HSE06 gives Li on Sr's site in SrCa2Te3 (Immm) (remark: further charges may be stable) an acceptor level (−/0) above Ev of 0.05 eV and an acceptor level (−/0) below Ec of 2.28 eV. r2SCAN gives CuGaSiSe4 (I-4) (at 600 K) a lattice thermal conductivity (kL) of 3.3 W m-1 K-1, a lattice thermal conductivity κ_pure of isotopically pure material of 3.3 W m-1 K-1, a κph with boundary scattering for 100 nm grains of 2.0 W m-1 K-1, a lattice heat diffusivity of 1.9 mm²/s, a CV of 1.74 MJ/(m³ K) and a heat-capacity-weighted anharmonic linewidth-to-frequency ratio in percent of 3.6. PET-OMAD-S+D3(BJ) (machine-learned potential) predicts that C6N6O3 (P21) (at 6 GPa) has a volume of 10.0 Å3/atom. r2SCAN gives RhPSe (P213) (at 600 K) a phonon frequency below which 50% of the heat is carried for a grain size of 100 nm of 107 cm-1 and a phonon frequency below which 90% of the heat is carried for a grain size of 100 nm of 171 cm-1. PBEsol predicts that PdAu5In2 (Pbam) has a D(E) averaged from about 0.4 eV below to about 0.4 eV above EF of 0.374 states/eV per atom. r2SCAN predicts that Al2Re2O9 (Cmc21) has a volume of 13.1 Å3/atom. r2SCAN predicts that CaPd2Sn3 (C2/m) has a formation energy of -0.55 eV/atom. r2SCAN predicts that Ca2B2O5 (calcium pyroborate) (P212121) (at 300 K) has a frequency at which the normalised accumulated lattice thermal conductivity reaches 50% of 73 cm-1 and a frequency at which the normalised accumulated lattice thermal conductivity reaches 90% of 179 cm-1. r²SCAN+rVV10 gives C28H22Br4O4 (P-1) a density-of-states mass of conduction electrons of 4.1 m0, a conduction band effective density of states Nc at 300 K of 2.1e+20 cm⁻³, a ΔE to next CB of 2.14 eV, a mh* of 1.5 m0, a mdh* of 4.6 m0 and a Nv at 300 K of 2.5e+20 cm⁻³. r2SCAN gives PdAgAl2 (P4/mmm) a N_4d(EF) of Pd in states/(eV·Pd atom) of 0.12, a N_4d(EF) of Ag in states/(eV·Ag atom) of 0.040 and a N_3p(EF) of Al in states/(eV·Al atom) of 0.22. r²SCAN+rVV10 shifted to the HSE06 gap gives C15H21Br3 (R3) a long-wavelength limit of the optical refractive index n∞ of 1.76, a high-frequency dielectric constant of 3.11, a refractive index at 589 nm of 1.81, a zero-frequency electronic birefringence Δn(0) of 0.092, a birefringence at 589 nm of 0.119 and an Abbe number of 21. r2SCAN gives Zr4CuSi4 (C2/m) a zirconium 4d occupation number per atom of 3.2, a DOS-weighted average of E − EF over occupied Zr 4d states of -2.10 eV, a copper 3d occupation number per atom of 9.6, a DOS-weighted average of E − EF over occupied Cu 3d states of -3.76 eV, a silicon 3p occupation number per atom of 3.0 and a DOS-weighted average of E − EF over occupied Si 3p states of -3.55 eV. r²SCAN+rVV10 with HSE06 band edges predicts that Pbcm TlF (100)/Cc Cu2SiS3 (010) has a valence band offset ΔEv (positive if lower in the substrate) of 0.0240 eV and a conduction band offset ΔEc (positive if lower in the substrate) of 1.01 eV. r²SCAN with spin–orbit coupling gives BaBiAlSe4 (P21/m) a r2SCAN Eg w/ SOC of 1.30 eV. r2SCAN predicts that Hf5ZrGa2N2 (Amm2) (on the lattice of ZrV5Ga2N2) has a nearest-neighbor distance averaged over all atoms of 2.173 angstrom and a ⟨dNN⟩ (Hf site, 2-fold coordination) of 2.079 angstrom. r²SCAN with HSE06's shift predicts that Ta-Hf-Nb-O glass (cation ratio Ta:Hf:Nb = 70:22:8) (remark: a learned potential made the glass) has a calculated Tauc optical gap of 4.637 eV and a refractive index at 633 nm of 2.098. r2SCAN predicts that Sb3Se2 (R-3m) has a cell length a of 4.102 angstrom, a lattice parameter c of 29.33 angstrom, a theoretical density of 6.099 g/cm^3, a nearest-neighbor distance averaged over all atoms of 2.871 angstrom, a shortest Se nearest-neighbour distance of 2.876 angstrom and a maximum first-shell bond length around selenium of 3.408 angstrom. r2SCAN gives Zn5TeSe4 (R3m) an electron–LO-phonon coupling constant αe of 0.351, a binding energy of the electron polaron of 10 meV, an electron polaron mass of 0.13 m0, a hole Fröhlich coupling constant of 0.879 and a binding energy of the hole polaron of 26 meV. r²SCAN with HSE06 band edges gives the V(La) defect in LaS2 (lanthanum disulfide) (Pnma) (in the growth that favours it most) (remark: further charges may be stable) a defect formation energy of the -2 charge state for EF at the valence band edge of 3.14 eV and a defect formation energy of the -3 charge state for EF at the valence band edge of 3.87 eV. r2SCAN predicts that Ca2AgScSe4 (P2/m) has a stiffness matrix element C44 of 28.3 GPa, a stiffness matrix element C55 of 29.3 GPa, a stiffness matrix element C66 of 35.1 GPa, a stiffness matrix element C15 of -7.0 GPa, a stiffness matrix element C25 of 4.3 GPa and a stiffness matrix element C35 of 0.7 GPa. r2SCAN predicts that Ni (nickel) (Fm-3m) (no spin) has a theoretical density of 9.33 g/cm^3 and a density of states at the Fermi energy of 3.423 per eV per atom. When Ni (Fm-3m) is measured, the density is 8.8 g/cm³. r²SCAN+SOC predicts that AgGeSb (P63mc) (remark: doubtful) has a D(E) averaged from about 0.2 eV below to about 0.2 eV above EF of 0.408 states/eV per atom. PET-MAD-S 1.6 (machine-learned potential) predicts that the neutral V(Si) defect (site 2 of 4) in GeSi7 (P2/c) (32-atom cell, Si-rich) has a formation enthalpy of 3.85 eV. HSE06 with spin–orbit coupling predicts that hole-type charge carriers in SrPS4 (P-1) has a (S²σ/τ)_max at T = 300 K of 4.5 ×10¹⁰ W/(m K² s), a (S²σ/τ)_max at T = 600 K of 12 ×10¹⁰ W/(m K² s) and a (S²σ/τ)_max at T = 900 K of 17 ×10¹⁰ W/(m K² s). HSE06 gives Ce5O4N (I4/m) a max abs(m) in Ce atomic spheres of 0.93 μB. r2SCAN gives CaYAl3O7 (P21) (remark: signs depend on the cell's orientation) a r12 Pockels coefficient of -0.06 pm/V and a r61 Pockels coefficient of 0.03 pm/V. rVV10 gives TaS2 (tantalum disulfide) (R-3m) a volume of 20.1 Å3/atom. Measurements on TaS2 (Fmm2) find a volume of 35.06 Å³/atom (diffraction). r²SCAN+D4 predicts that La2N (R-3m) has a bulk modulus K of 48 GPa. r²SCAN+rVV10 shifted to the HSE06 gap gives Ca3SbP (C2/m) a long-wavelength limit of the optical refractive index n∞ of 2.89, a high-frequency dielectric constant of 8.36, a refractive index at 589 nm of 3.64, a zero-frequency electronic birefringence Δn(0) of 0.046, a birefringence at 589 nm of 0.245 and a direct-transition absorption onset at α = 1 × 10⁴ cm⁻¹ of 2.11 eV. r2SCAN predicts that Fe2NiPt5 (Pbam) has an average Bader charge of Fe of 0.99 e, an average Bader charge of Ni of 0.33 e and an average Bader charge of Pt of -0.46 e. r2SCAN gives Mg2Ni5B2As (P4/mbm) a spectral reflectance R(λ) at 450 nm of 49 %, a spectral reflectance R(λ) at 550 nm of 53 %, a spectral reflectance R(λ) at 633 nm of 53 % and a spectral reflectance R(λ) at 650 nm of 52 %. r²SCAN+rVV10 predicts that SrCaZnAs2 (Cmc21) (at 300 K) has a κL along a in a single 100 nm grain of 2.6 W m-1 K-1, a b-axis lattice thermal conductivity of a single 100 nm grain of 1.4 W m-1 K-1 and a c-axis κph within one 100 nm crystallite of 1.8 W m-1 K-1.